First-principles data

At the r2SCAN with spin–orbit coupling level, holes in SbAsO₄ (No. 11) shows a Seebeck coefficient at 900 K and a carrier concentration of 1e+18 cm⁻³ of 784 uV/K, a Seebeck coefficient at 900 K and a carrier concentration of 1e+19 cm⁻³ of 586 uV/K, a Seebeck coefficient at 900 K and a carrier concentration of 1e+20 cm⁻³ of 388 uV/K and a Seebeck coefficient at 900 K and a carrier concentration of 1e+21 cm⁻³ of 195 uV/K.
According to r2SCAN with spin–orbit coupling, n-type carriers in Ba₄BiInO₈ (No. 65) has a Seebeck coefficient at 600 K and a carrier concentration of 1e+18 cm⁻³ of -517 uV/K, a Seebeck coefficient at 600 K and a carrier concentration of 1e+19 cm⁻³ of -322 uV/K, a Seebeck coefficient at 600 K and a carrier concentration of 1e+20 cm⁻³ of -145 uV/K and a Seebeck coefficient at 600 K and a carrier concentration of 1e+21 cm⁻³ of -54 uV/K.
At the a dielectric-dependent hybrid with spin–orbit coupling level, the interface of SrHfO3 with PbSn0.5Hf0.5O3 on PbSn0.5Hf0.5O3(001) (remark: this method failed a lab check: barrier for electrons) shows a conduction band discontinuity ΔEc (positive if higher in PbSn0.5Hf0.5O3) of -1.751 eV.
At the r2SCAN+rVV10 level, Al2Si4O10(O2) (P-1) (at 300 K) shows a cubic-to-harmonic force ratio in percent at classical thermal displacements of 13, a four-phonon share of heat-carrying phonon scattering in per cent of 8 and a coherences' conductivity κC as a percentage of total lattice thermal conductivity of 2.
In experiments on unstrained LiNbO3 (R3c), the band gap is 4.09 eV (UV absorption edge). According to GW (G₀W₀@HSE06), ferroelectric LiNbO₃ (ε_biax = -0.5% in the (112̄0) plane) has a calculated Eg of 5.69 eV.
According to DFT (PBEsol), Sr₂CdAsSb (No. 36) (ε_biax = +1.5% in the (010) plane) has a strain energy Es of 3.362 meV/atom and a direction-averaged in-plane stress σip (positive for tension) of 1.163 GPa.
According to HSE06 hybrid DFT, LuTa₃O₉ (No. 11) has an optical permittivity ε_opt of 4.56, an index of refraction (n) of 2.14, an optical anisotropy Δn of 0.086, an electronic zero-frequency reflectivity R(0) of 0.131 and an optical polarizability of 20.5 Å³ per formula unit.
According to r2SCAN meta-GGA, Ba2Y2Ag2SeS5 (Cm) has a frequency of the lowest Γ-point optical mode (negative values denote imaginary frequencies) of 16.43 cm-1, an orientationally averaged electronic relative permittivity εr,∞ of 6.087 and a directionally averaged long-wavelength refractive index of 2.467.
According to r2SCAN meta-GGA, Ba₂PdCu₃Sb₄ (No. 115) has a real part of the dielectric constant at a wavelength of 633 nm of 2.0 and an imaginary part of the dielectric function at 633 nm of 6.4.
At the r2SCAN+rVV10 level, fcc Cu (111) with a cubic YIr₂ (111) overlayer, lattice match 3 shows an ideal work of separation (W_sep) of 3.51 J/m^2, a shortest nearest-neighbour distance across the interface of 2.54 Å and a CPD of -1.25 eV.
At the r2SCAN meta-GGA level, Ta2VFe3 (R-3m) (remark: doubtful) shows a frequency of the lowest Γ-point optical mode (negative values denote imaginary frequencies) of 143.4 cm-1.
At the r2SCAN meta-GGA level, TiNb2Al2 (P4/mbm) (on the lattice of TiMo2Al2) shows an electronic DOS in a window of about ±0.2 eV centered on the Fermi energy of 0.688 states/eV per atom.
At the r2SCAN+rVV10 level, Li₃Ba₂NbN₄(101̄) (No. 15) shows a surface ionization potential (IP) of 2.16 eV.
According to r2SCAN meta-GGA, BaSr₂SnO₅ (No. 71) has a modulus of rigidity (G) of 54.3 GPa, a tensile modulus of 140 GPa, a ν of 0.29, a D_calc of 5.85 g/cc, a bulk modulus −V(∂P/∂V) of 109 GPa and a universal elastic anisotropy (AU) of 0.91.
At the r2SCAN meta-GGA level, Hg₂ZnSe₃ (No. 44) shows a unit-cell parameter a of 4.221 Å, a D_calc of 7.199 g/cc, an average nearest-neighbor distance of 2.529 Å and a mean interatomic distance between mercury and its 4 nearest neighbouring atoms of 2.670 Å.
According to r2SCAN meta-GGA, Hf₇AlC₂N₂ (No. 25) has a D_calc of 12.06 g/cc, an average nearest-neighbor distance of 2.182 Å, a unit-cell parameter a of 3.267 Å, a lattice constant b of 7.585 Å, a cell parameter along the c axis of 7.380 Å and a mean Al-site bond distance (CN = 3) of 2.060 Å.
According to r2SCAN meta-GGA, Cs₂ZnRu(CN)₆ (No. 225) has a VB1–VB2 splitting of 0.00 eV.
At the r2SCAN meta-GGA level, PdBiAs₂ (No. 12) shows a mean Bader charge on palladium atoms of -0.33 e, a mean Bader charge on bismuth atoms of 0.58 e and a mean Bader charge on arsenic atoms of -0.12 e.
At the r2SCAN meta-GGA level, CoRu₃As₈ (No. 10) shows a CIE 1976 lightness of 74, a CIE a* of 0.00, a b* value of -3 and a chroma C* of 3.
According to r2SCAN+rVV10, ZnSnAs₂ (No. 115) has an in-plane (ab) electron effective mass of 0.029 m_e and an effective electron mass in the c direction of 0.056 m_e.
At the r2SCAN+rVV10 level, ReO₃F (No. 13) (remark: without LO-TO splitting) shows an ω_max(Γ) of 1061 cm-1.
According to r2SCAN with spin–orbit coupling, Pb₃MgTa₂O₉ (No. 164) has a valence-band spin splitting of 0.00 meV, a valence-band linear Rashba/Dresselhaus spin-splitting coefficient of 0.00 eV Å, a CB spin splitting of 0.00 meV and a CB spin-splitting coefficient α of 0.00 eV Å.
According to r2SCAN meta-GGA, TaW₃C₃ (No. 160) (nonmagnetic calculation) has a D_calc of 15.91 g/cc, a cohesive energy of 7.89 eV per atom and a density of states at the Fermi level of 0.442 per eV per atom.
According to r2SCAN meta-GGA, Mn₃Ni (No. 139) has a total magnetic moment per atom of 1.18 μB/atom.